KNiAsO4 (R-3): theory against experiment

### Lattice constant c
| source | value | notes |
|---|---|---|
| PBE+U | 28.95 Å | calculated |
| expt. | 28.619 Å | neutron powder diffraction |
| expt. | 28.526 Å | - |

### Lattice constant a
| source | value | notes |
|---|---|---|
| PBE+U | 5.064 Å | calculated |
| expt. | 4.972 Å | - |
| expt. | 4.986 Å | neutron powder diffraction |

### Néel temperature
| source | value | notes |
|---|---|---|
| r2SCAN+U | 13 K | calculated |
| expt. | 19.5 K | - |